First-principles data

When SrPd3Zn2 in P6/mmm is calculated with r²SCAN, the unscreened plasma energy of free electrons is 5.27 eV, the least unscreened plasma energy over polarisations is 3.62 eV, the lowest plasmon is 8.10 eV, the plasmonic quality −ε1/ε2 at 633 nm is 0.27, the sunlight absorbed by an opaque piece is 37 % and the daylight through a 10 nm film is 25 %.
We ran r²SCAN on the Ir-Cu-Ga compound IrCuGa₄ in I4₁/amd, tetragonal and found that its states at the Fermi level per eV per atom of its element (Ir 5d) is 0.52, its states at the Fermi level per eV per atom of its element (Cu 3d) is 0.076, its states at the Fermi level per eV per atom of its element (Ga 4s) is 0.058 and its states at the Fermi level per eV per atom of its element (Ga 4p) is 0.31.
When BaCaAg₂P₂ (barium calcium silver phosphide) in P3̄m1, trigonal is calculated with r²SCAN, the vibrational free energy (50 K) is 26 meV/atom, the vibrational free energy (100 K) is 20 meV/atom, the vibrational free energy (200 K) is -3 meV/atom, the vibrational free energy (298 K) is -37 meV/atom, the vibrational free energy (600 K) is -187 meV/atom and the vibrational free energy (1000 K) is -444 meV/atom.
We ran r²SCAN on the Ni-Pt-Zn compound Ni₃PtZn₄ in P4/mmm, tetragonal and found that its phonon-limited resistivity at 300 K is 4.5 μΩ cm.
We ran r²SCAN on Fe2WGa in Fm-3m and found that its electrons per atom (filled shells, Ga 4p) is 2.7 and its band centre from the Fermi level (filled shells, Ga 4p) is -4.28 eV.
We ran r²SCAN on CsLiMnS₂ (cesium lithium manganese sulfide) in I4̄m2, tetragonal and found that its electron density of states mass is 3.6 m_e, its effective density of conduction states at 300 K is 1.7e+20 per cm³, its distance to the next conduction band of its spin is 0.00 eV, its hole mass is 1.4 m_e, its hole density of states mass is 1.3 m_e and its effective density of valence states at 300 K is 3.6e+19 per cm³.
When ZrP₂S₇ in Fddd, orthorhombic (for T = 600 K) is calculated with r2SCAN+rVV10, the lattice thermal conductivity (a) is 0.81 W/(m K), the lattice thermal conductivity (b) is 1.1 W/(m K) and the lattice thermal conductivity (c) is 1.5 W/(m K).
We ran r²SCAN on Mg₂Zr₂CuAgAu₂ in P4̄m2, tetragonal and found that its states at the Fermi level per eV per atom of its element (Zr 4d) is 1.01, its states at the Fermi level per eV per atom of its element (Cu 3d) is 0.12, its states at the Fermi level per eV per atom of its element (Ag 4d) is 0.078 and its states at the Fermi level per eV per atom of its element (Au 5d) is 0.077.
We ran r2SCAN+rVV10 on the (110) surface plane of Ga₂TeSe₂ in I4₁md, tetragonal (terminated by a half-occupied layer of Se over Ga) and found that its outer atoms move out from slab middle (Se) is 0.03 Å.
When KTbGeS4 in P21 is calculated with r2SCAN+rVV10 and r2SCAN, the elastic constant (C46) is 0.4 GPa.
We ran r2SCAN+rVV10 on Cs₂Li₂PaS₄ (cesium lithium protactinium sulfide) in C2/m, monoclinic and found that its calculated least direct gap is 0.78 eV and its calculated band gap with spin-orbit coupling is 0.63 eV.
As measured, unstrained Mo (Im-3m) has a volume of 15.59 Å³/atom (diffraction). We ran GGA-PBEsol on Mo in Im-3m (-1% uniaxial strain along [110]) and found that its volume is 15.3 Å³/atom.